Zr2MoN3 (C2/m) by MACE-MPA-0 (machine-learned potential) → V/N 11.6 Å³ per atom
TiCoNiGe (F-43m) by DFT (r2SCAN) → V/N 12.4 Å³ per atom
Ag$_6$Al$_6$Na (Immm) by DFT (r2SCAN) → V/N 17.5 Å³ per atom
ordered LaW$_2$Si$_{0.5}$Ge$_{1.5}$C (I4mm), [110] axis strained uniaxially by +1.6% by DFT (r2SCAN) → V/N 17.0 Å³ per atom
Al$_2$GaN$_3$ (Imm2), [001] axis strained uniaxially by +0.75% by DFT (PBEsol) → V/N 10.8 Å³ per atom
CsGaMgTe$_3$ (Cmcm) by HSE06+D3 → V/N 32.5 Å³ per atom
BaZnIn (P-6m2) by DFT (r2SCAN) → V/N 31.3 Å³ per atom
rhodium diphosphide (Pnnm) by DFT (r2SCAN) → V/N 15.2 Å³ per atom
Ba$_8$GaIn$_2$ (P$\bar{1}$) by DFT (r2SCAN) → V/N 45.0 Å³ per atom
BaN$_2$Zr (P4/nmm) by DFT (r2SCAN) → V/N 18.3 Å³ per atom
zinc cyanamide (I$\bar{4}$2d) by DFT (r2SCAN) → V/N 13.1 Å³ per atom [experiment: volume 13.16 Å³/atom (293 K, diffraction)]
N$_9$Sc$_5$Zn$_6$ (R$\bar{3}$m) by DFT (LDA) → V/N 10.8 Å³ per atom